r2SCAN gives URb2Sb3O12 (R-3m) a magnetisation of 0.040 T and a spin polarisation at Fermi level of -91 %.

r2SCAN predicts that NaTlIrF6 (P-31c) has a formation energy of -2.10 eV/atom.

r2SCAN predicts that MnRu3Si6 (P-4c2) has a volume of 13.5 Å³/atom.

r2SCAN gives Ru3WV4 (Pmmm) an electrons per atom (filled shells, V 3d) of 3.8, a band centre from the Fermi level (filled shells, V 3d) of -2.66 eV, an electrons per atom (filled shells, W 5d) of 5.1, a band centre from the Fermi level (filled shells, W 5d) of -2.86 eV, an electrons per atom (filled shells, Ru 4d) of 7.3 and a band centre from the Fermi level (filled shells, Ru 4d) of -3.54 eV.

HSE06 predicts that ordered Mg0.75Cd0.25Cl2 (R-3m) has a calculated least direct gap of 5.66 eV and a calculated band gap with spin-orbit coupling of 5.62 eV.

r²SCAN with spin–orbit coupling predicts that electrons in CaRh2O4 (Fd-3m) has a Seebeck coefficient at 600 K (doping 1e+18 per cm³) of -745 μV/K, a Seebeck coefficient at 600 K (doping 1e+19 per cm³) of -546 μV/K, a Seebeck coefficient at 600 K (doping 1e+20 per cm³) of -350 μV/K and a Seebeck coefficient at 600 K (doping 1e+21 per cm³) of -164 μV/K.

r2SCAN gives Sn3InIr4Y2 (P-4m2) a mean Bader basin volume (Y) of 16.5 Å³, a mean Bader basin volume (Ir) of 25.4 Å³, a mean Bader basin volume (In) of 17.8 Å³ and a mean Bader basin volume (Sn) of 18.9 Å³.

r²SCAN with HSE06 band edges gives interstitial O in La2SiO5 (P21/c) a transition level above valence band (+2/+1) of 0.30 eV, a transition level below conduction band (+2/+1) of 5.93 eV, a transition level above valence band (+1/0) of 1.01 eV, a transition level below conduction band (+1/0) of 5.23 eV, a transition level above valence band (0/-2) of 2.98 eV and a transition level below conduction band (0/-2) of 3.26 eV.

r²SCAN+rVV10 predicts that a-Ge25Sb25Te26Se24 (at.%) (remark: a learned potential made the glass) has a density of 5.428 g/cm³, a Young's modulus of 26.058 GPa, a mean coordination of 2.830, a mean bond length of 2.678 Å and a formation energy of -0.034 eV/atom.

r²SCAN+rVV10 predicts that the (211) facet of Sr4SiAs4 (P-43n) (remark: may be polar) has a surface energy of 1.06 J/m2.

r2SCAN predicts that In2Rh5Zr (I4/mmm) has a permittivity at 633 nm (ε1) of -4.7 and a permittivity at 633 nm (ε2) of 31.

r2SCAN gives CsHSi2O5 (Pnma) an energy above hull of 0.0 meV/atom, a cohesive energy of 5.54 eV/atom and a density of 3.16 g/cm³.

As measured, unstrained V5S4 (I4/m) has a volume of 14.47 Å³/atom (diffraction). PBEsol predicts that V5S4 (I4/m) (-0.5% axial strain in the [001] direction) has a volume of 13.6 Å³/atom.

r2SCAN predicts that Sc6P2S3 (C2/m) has a bulk modulus of 91 GPa.

r2SCAN gives Sc4CP2 (Pbam) a nearest neighbours (Sc–C) of 2.21 Å and a nearest neighbours (Sc–P) of 2.64 Å.

r2SCAN predicts that Hf2CAs (P63/mmc) has a plasma frequency of 4.50 eV, a rms Fermi velocity of 5.13 ×10⁵ m/s, a resistivity times mean free path of 13.1 ×10⁻¹⁶ Ω m², a lowest plasma frequency of 2.51 eV, a highest plasma frequency of 5.22 eV and a resistivity times mean free path along best axis of 9.81 ×10⁻¹⁶ Ω m².

revPBE predicts that BiPS4 (Ibca) has a calculated band gap of 1.76 eV.

r2SCAN gives CuLaOS (P4/nmm) a mean Bader charge (La) of 2.04 e, a mean Bader charge (Cu) of 0.43 e, a mean Bader charge (O) of -1.33 e and a mean Bader charge (S) of -1.14 e.

PBEsol predicts that Zr2HfN (P63/mmc) has a density of states within about 0.2 eV of the Fermi level of 0.929 states/eV per atom, a shear modulus (Hill average) of 56.43 GPa, a Young's modulus (Hill average) of 149.3 GPa, an elastic constant C11 of 224.0 GPa, an elastic constant C12 of 127.9 GPa and an elastic constant C13 of 76.25 GPa.

r2SCAN gives U2Ru2Sn (P4/mbm) a states at Fermi level with spin-orbit coupling of 1.20 per eV per atom.

HSEsol predicts that ordered ZnTe0.5Se0.5 (P-4m2) has a static dielectric constant of 9.6.

r²SCAN with HSE06 band edges gives Nb on Ti's site in ilmenite-type ZnTiO3 (R-3) a unpaired electrons (charge +1) of 0.00 and a unpaired electrons (charge 0) of 1.

HSE06 predicts that BiSrBaSbO6 (F-43m) has a calculated band gap of 2.75 eV.

r2SCAN predicts that PdScSi (Pnma) has a resistivity at 300 K (a) of 100 μΩ cm, a resistivity at 300 K (b) of 42 μΩ cm and a resistivity at 300 K (c) of 120 μΩ cm.